{"compound": "C5H12Cl2N4OZn", "space_group": "P-1", "method": "r2SCAN+rVV10", "zinc electric field gradient (Vzz) [×10²¹ V/m²]": -6.34, "quadrupole asymmetry parameter for zinc": 0.53, "absolute value of the nuclear quadrupole coupling constant of zinc [MHz]": 18.7, "highest zero-field quadrupole resonance frequency of the Zn nuclei [MHz]": 5.34, "oxygen electric field gradient (Vzz) [×10²¹ V/m²]": 19.8, "quadrupole asymmetry parameter for oxygen": 0.74}
{"compound": "Bi-IV", "space_group": "Cmce", "system": "(010) biaxial strain, ε = -1.5%", "experiment": "Bi (Cmce): a = 4.53, c = 4.87 Å (film, 1 layer, 295 K, STM, on the paper's own axes); unstrained Bi (phase not stated): density 9.8 g/cm³ (solid phase)", "method": "PBEsol", "a-axis length [Å]": 11.17, "b-axis lattice constant [Å]": 6.766, "unit cell dimension c [Å]": 6.439, "mass per unit volume [g cm⁻³]": 11.41, "nearest-neighbor distance averaged over all atoms [Å]": 3.289, "shortest Bi–neighbor distance in the first coordination shell [Å]": 3.253}